DFT results

When ordered Mg0.25Hg0.25Cd0.5Se (#121) is calculated with r²SCAN+rVV10, the isochoric heat capacity (50 K) is 21.4 J/(mol K), the isochoric heat capacity (100 K) is 35.6 J/(mol K), the isochoric heat capacity (200 K) is 45.2 J/(mol K), the isochoric heat capacity (298 K) is 47.6 J/(mol K), the isochoric heat capacity (600 K) is 49.2 J/(mol K) and the isochoric heat capacity (1000 K) is 49.6 J/(mol K).
We ran PBEsol+DMFT on Ti4S3O3 (C2) and found that its electronic heat capacity coefficient γ is 26.74 mJ/(mol K²).
When GeNb2O6 (R3m) is calculated with r²SCAN, the isochoric heat capacity (50 K) is 30.6 J/(mol K), the isochoric heat capacity (100 K) is 77.4 J/(mol K), the isochoric heat capacity (200 K) is 142.2 J/(mol K), the isochoric heat capacity (298 K) is 174.6 J/(mol K), the isochoric heat capacity (600 K) is 207.9 J/(mol K) and the isochoric heat capacity (1000 K) is 217.8 J/(mol K).
We ran r²SCAN on Sm3BeCrS7 (P63) and found that its isochoric heat capacity (50 K) is 62 J/(mol K), its isochoric heat capacity (100 K) is 148 J/(mol K), its isochoric heat capacity (200 K) is 235 J/(mol K), its isochoric heat capacity (298 K) is 266 J/(mol K), its isochoric heat capacity (600 K) is 290 J/(mol K) and its isochoric heat capacity (1000 K) is 296 J/(mol K).
We ran r²SCAN on Al5PtHf (#123) and found that its energy above hull is 66 meV/atom, its cohesive energy is 4.88 eV/atom, its states at Fermi level is 0.31 per eV per atom, its unenhanced Sommerfeld coefficient is 5.18 mJ/(mol K²), its density is 7.09 g/cm³ and its formation energy with spin-orbit coupling is -0.594 eV/atom.
When Ti3MnS6 (#163) is calculated with r²SCAN, the energy above hull is 0.0 meV/atom, the cohesive energy is 5.01 eV/atom, the states at Fermi level is 0.44 per eV per atom, the unenhanced Sommerfeld coefficient is 10.5 mJ/(mol K²) and the density is 3.54 g/cm³. In the lab, Mn0.3333TiS2 (alloy) shows a Sommerfeld coefficient of 90 mJ/(mol K²).
We ran r²SCAN on GaHf4C3 (#194) and found that its energy above hull is 0.0 meV/atom, its cohesive energy is 7.38 eV/atom, its states at Fermi level is 0.15 per eV per atom, its unenhanced Sommerfeld coefficient is 2.80 mJ/(mol K²), its density is 11.84 g/cm³ and its formation energy with spin-orbit coupling is -0.990 eV/atom.
We ran r²SCAN on CuPt2Mo (#47) and found that its energy above hull is 66 meV/atom, its cohesive energy is 5.46 eV/atom, its states at Fermi level is 0.55 per eV per atom, its unenhanced Sommerfeld coefficient is 5.16 mJ/(mol K²), its density is 15.86 g/cm³ and its formation energy with spin-orbit coupling is -0.227 eV/atom.
We ran r²SCAN+rVV10 on YLaAsS (#160) and found that its energy above hull is 27 meV/atom, its cohesive energy is 5.81 eV/atom, its states at Fermi level is 0.33 per eV per atom, its unenhanced Sommerfeld coefficient is 3.12 mJ/(mol K²) and its density is 5.57 g/cm³.
We ran r²SCAN on CuBiSrOSe2 (#11) and found that its vibrational entropy (50 K) is 37.8 J/(mol K), its vibrational entropy (100 K) is 96.6 J/(mol K), its vibrational entropy (200 K) is 179.4 J/(mol K), its vibrational entropy (298 K) is 234.0 J/(mol K), its vibrational entropy (600 K) is 334.8 J/(mol K) and its vibrational entropy (1000 K) is 410.4 J/(mol K).
When MoThB4 (#65) is calculated with r²SCAN, the energy above hull is 0.0 meV/atom, the cohesive energy is 6.66 eV/atom, the states at Fermi level is 0.33 per eV per atom, the unenhanced Sommerfeld coefficient is 4.62 mJ/(mol K²), the density is 9.02 g/cm³ and the formation energy with spin-orbit coupling is -0.601 eV/atom. When it is measured, the density is 9.05 g/cm³ (X-ray density, X-ray diffraction).
When Cr4Sc2Si3C3 (#15) is calculated with r²SCAN, the energy above hull is 0.0 meV/atom, the cohesive energy is 5.32 eV/atom, the states at Fermi level is 0.25 per eV per atom, the unenhanced Sommerfeld coefficient is 7.0 mJ/(mol K²) and the density is 4.88 g/cm³.
We ran PBEsol+DMFT on ZrMoN2 (Pmmn) and found that its electronic heat capacity coefficient γ is 6.952 mJ/(mol K²).
When Fe3Rh12Zn (P4/mmm) is calculated with r²SCAN, the energy above hull is 56 meV/atom, the cohesive energy is 5.16 eV/atom, the states at Fermi level is 0.81 per eV per atom, the unenhanced Sommerfeld coefficient is 30.6 mJ/(mol K²) and the density is 11.28 g/cm³.
When Cu3Pt4Ti2 (#12) is calculated with r²SCAN, the energy above hull is 58 meV/atom, the cohesive energy is 5.54 eV/atom, the states at Fermi level is 0.47 per eV per atom, the unenhanced Sommerfeld coefficient is 9.99 mJ/(mol K²), the density is 14.06 g/cm³ and the formation energy with spin-orbit coupling is -0.659 eV/atom.
When layered perovskite MoSr2O4 (#139) (shear strain of +1.2% between the [110] and [001] directions) is calculated with PBEsol+DMFT, the electronic heat capacity coefficient γ is 11.977 mJ/(mol K²). In experiments on MoSr2O4 (I4/mmm), the Sommerfeld coefficient is 11.97 mJ/(mol K²) (below 10 K, by heat-pulse calorimetry, on a polycrystal).
When a-Nb0.51Ta0.17Ti0.12Te0.2O2.34 is calculated with r²SCAN+rVV10 (remark: a learned potential made the glass), the vibrational entropy at 300 K is 2.41 k_B per atom and the zero-point energy is 70.6 meV/atom.
We ran r²SCAN on Zr4CoSn (P4/mcc) and found that its energy above hull is 88 meV/atom, its cohesive energy is 5.42 eV/atom, its states at Fermi level is 0.87 per eV per atom, its unenhanced Sommerfeld coefficient is 12.30 mJ/(mol K²), its density is 7.19 g/cm³ and its formation energy with spin-orbit coupling is -0.301 eV/atom.
We ran r²SCAN on MnMoNbTa (#216) and found that its energy above hull is 73 meV/atom, its cohesive energy is 5.87 eV/atom, its states at Fermi level is 0.36 per eV per atom, its unenhanced Sommerfeld coefficient is 3.40 mJ/(mol K²), its density is 11.32 g/cm³ and its formation energy with spin-orbit coupling is -0.062 eV/atom.
We ran r²SCAN on Sr8Al3 (P-1) and found that its energy above hull is 30 meV/atom, its cohesive energy is 2.40 eV/atom, its states at Fermi level is 0.21 per eV per atom, its unenhanced Sommerfeld coefficient is 5.4 mJ/(mol K²) and its density is 2.99 g/cm³.
When Ga4Ca3Si2 (#12) is calculated with r²SCAN, the energy above hull is 0.0 meV/atom, the cohesive energy is 3.56 eV/atom, the states at Fermi level is 0.26 per eV per atom, the unenhanced Sommerfeld coefficient is 5.49 mJ/(mol K²) and the density is 3.83 g/cm³.
We ran r²SCAN on La2Zn3Ga4Al (P-4m2) and found that its energy above hull is 1 meV/atom, its cohesive energy is 3.30 eV/atom, its states at Fermi level is 0.26 per eV per atom, its unenhanced Sommerfeld coefficient is 6.2 mJ/(mol K²) and its density is 6.59 g/cm³.
We ran PET-MAD, harmonic, at constant volume, on a structure that the potential relaxed and DFT didn't on Ti2AlAgO6 (#12) and found that its harmonic heat capacity at 298 K by a learned potential is 187 J/(mol K).
We ran r²SCAN on Co21Ge2B6 (#225) and found that its heat capacity at constant pressure at 300 K is 652 J/(mol K), its specific heat at 300 K is 0.450 J/(g K) and its electrons part of heat capacity is 20 J/(mol K).